Computed values

[DFT-r2SCAN] PtRh2 (space group Pnma): bare conduction-electron plasma energy Ep = 8.25 eV, smallest principal value of unscreened ħω_p = 7.99 eV, localized surface plasmon resonance quality factor −ε1/ε2 at 633 nm = 1.2, solar-weighted absorptance of an optically thick sample = 17 %, daylight transmission at 10 nm thickness = 12 %, spectral extent of optical hyperbolicity = 0.00 eV
[r2SCAN+U] MoIn2SbO8 (space group Cmmm), temp. 600 K: frequency at 50% cumulative lattice thermal conductivity for 100 nm grains = 112 cm-1, frequency at 90% cumulative lattice thermal conductivity for 100 nm grains = 268 cm-1
[r2SCAN+rVV10] PaAc2TlS6 (space group R3): electron DOS effective mass = 22 m₀, Nc at room temperature = 2.6e+21 cm^-3, energy separation to the next conduction band = 0.17 eV, hole effective mass mp* = 1.7 m₀, hole DOS effective mass = 2.4 m₀, hole effective density of states (Nv) at room temperature = 9.5e+19 cm^-3
[DFT-r2SCAN] Ca2YCu9 (space group P63/mmc): mean net atomic charge of Ca from Bader analysis = 1.29 e, mean net atomic charge of Y from Bader analysis = 1.72 e, mean net atomic charge of Cu from Bader analysis = -0.48 e
[DFT-HSE06] a-Y2O3, interstitial copper atom, site-averaged (remark: this method missed its lab check; a learned potential made the glass): Et − EV, vertical transition 0 → +1 = 3.02 eV, vertical CTL (0 → +1) depth from the CBM = 2.13 eV, Et − EV, vertical transition 0 → -1 = 5.19 eV, vertical CTL (0 → -1) depth from the CBM = -0.05 eV, Et − EV, vertical transition -1 → 0 = 2.52 eV, vertical CTL (-1 → 0) depth from the CBM = 2.63 eV
[DFT-r2SCAN] AlRh3Ca2Si4 (space group P-4m2): density of states at the Fermi level = 0.50 per eV per atom
[DFT-r2SCAN] Ti6CoN4 (space group Cmcm): spontaneous magnetization = 0.052 T, Fermi-level spin polarization = 5 %
[DFT-PBEsol] Y5P4Sb (space group R-3m): density of states within about 0.4 eV of the Fermi energy = 0.183 states/eV per atom
[DFT-r2SCAN] NbZr3Hf3N8 (space group R-3m): ε2^inter(3 eV) = 5.9, ε2^inter(5 eV) = 3.8
[B3LYP] SrLiN (space group P4_2/mmc) (remark: without LO-TO splitting): ω_max(Γ) = 583 cm-1
[HSE06+BSE] Ca4Cl5F3 (space group Pm): exciton binding energy (lowest direct state) = 0.865 eV, energy of the first bright exciton = 5.686 eV, n(589 nm) with excitonic effects = 1.815
[DFT-PBEsol] ZnHfBi (space group P4/nmm): bulk modulus = 77 GPa
[r2SCAN + SOC] Ag2SrSe2 (space group P-3m1) (remark: The undoped crystal's own electrons and holes change the coefficient by 10 μV/K or more up to 10¹⁸ per cm³ at 900 K, and the second set's often at heavier doping and lower temperature too. Those values hang on the gap, and on giving electrons and holes the same relaxation time. r2SCAN usually makes a gap too narrow. HSE06 gives these bands a gap of 1.39 eV): σa/τ (undoped, 600 K) = 0.00038 ×10¹⁸ per Ω m s, σa/τ (undoped, 900 K) = 0.016 ×10¹⁸ per Ω m s, undoped conductivity σ along lattice vector c divided by scattering time τ at 600 K = 0.00039 ×10¹⁸ per Ω m s, undoped conductivity σ along lattice vector c divided by scattering time τ at 900 K = 0.017 ×10¹⁸ per Ω m s
[DFT-HSE06] InLaBa3O6 (space group R-3c): theoretical Eg = 4.6 eV
[MACE-MPA-0 (machine-learned potential)] FeY2BiO6 (space group R3) (remark: not the ground state): volume = 14 A^3/atom
[r2SCAN+rVV10] SnAlKS4 (space group I-4), Mössbauer hyperfine parameters of 119Sn: Sn IS vs. CaSnO3 or SnO2 = 1.33 mm/s, electric quadrupole splitting at the tin nucleus = -0.10 mm/s, EFG tensor eigenvalue Vzz for Sn = 1.25 ×10²¹ V/m², asymmetry parameter of the electric field gradient at Sn = 0.00
[DFT-PBEsol] In3ScO6 (space group P-6m2): lowest zone-centre optic mode frequency (negative when imaginary) = 68.42 cm-1, mean high-frequency relative permittivity = 4.889, static refractive index n(0) averaged over directions = 2.211
[DFT-r2SCAN] ZrO2 (space group Cmcm): formation energy per atom = -3.4 eV atom⁻¹ [lab value: ZrO2 (baddeleyite, P21/c): formation enthalpy -1100.6 kJ/mol]
[r2SCAN+SOC] Zn2Ag4CaSr5 (space group C2/m) (remark: doubtful: it includes the strain energy of another functional's geometry): formation energy per atom = -0.2 eV atom⁻¹
[GW (G₀W₀@r2SCAN)] W3MoS8 (space group P-6m2): theoretical Eg (direct) = 1.98 eV, Z factor at the valence band edge = 0.76, quasi-particle pole strength at the conduction band bottom = 0.74, theoretical E_gap with SO coupling = 1.39 eV, theoretical lowest direct bandgap including spin-orbit interaction = 1.80 eV [lab value: Mo0.25W0.75S2 (alloy, P63/mmc): optical gap 1.9 eV (1 layer, reflectance contrast at room temperature)]
[DFT-HSE06] ZnPt3O6 (space group Cmmm): optical dielectric constant = 7.86, minimum optical phonon frequency at q = 0 = 97 cm-1, ω_max(Γ) with LO–TO splitting = 777 cm-1
[SCAN] Zn3BeTe3S (space group Cm): theoretical Eg = 1.9 eV
[r2SCAN+rVV10] TlIn3B4O12 (space group R-3c): net magnetic moment μ = 0.0 Bohr magnetons per atom
[r2SCAN+rVV10] F-43m NdPdBi(110) on Fd-3m C(110): minimum interfacial distance = 2.15 Å
[DFT-r2SCAN] Fe2MoV5 (space group I4/mmm), (101) slab, V3Fe termination above V2MoFe: workfunction = 4.5 eV
[r2SCAN with HSE06 band edges] kesterite SnZnCu2S4, lithium-on-zinc substitution, in the growth regime where the defect forms most readily: formation energy with the Fermi level at midgap = 0.27 eV
[r2SCAN+rVV10] V6MnCo (space group Cmmm), at 10 GPa: density of states within about 0.4 eV of the Fermi energy = 0.774 states/eV per atom
[MACE-MPA-0 (machine-learned potential)] CoIrMo (space group P2_1/m): volume = 13 A^3/atom
[DFT-HSE06] SnCdCu2TeSe3 (space group Cm): theoretical Eg = 0.6 eV
[DFT-r2SCAN] Pb3Pt2PdEu2La (space group Amm2): 5d-projected electron count per La site in the occupied bands = 2.1, lanthanum 5d band centre (filled states only, Fermi level at zero) = -2.62 eV, 4f-projected electron count per La site in the occupied bands = 0.2, lanthanum 4f band centre (filled states only, Fermi level at zero) = -1.99 eV, 5d-projected electron count per Eu site in the occupied bands = 1.7, europium 5d band centre (filled states only, Fermi level at zero) = -2.96 eV
[DFT-HSE06] CrVHf4N4 (space group Cm): density of states within about 0.2 eV of the Fermi energy = 0.217 states/eV per atom
[r2SCAN+rVV10 with HSE06 band edges] BaSnO3 (100) with a Ba3TiS5 (001) overlayer: VBO (film − the substrate) = 2.69 eV, CBO (film − the substrate) = 2.31 eV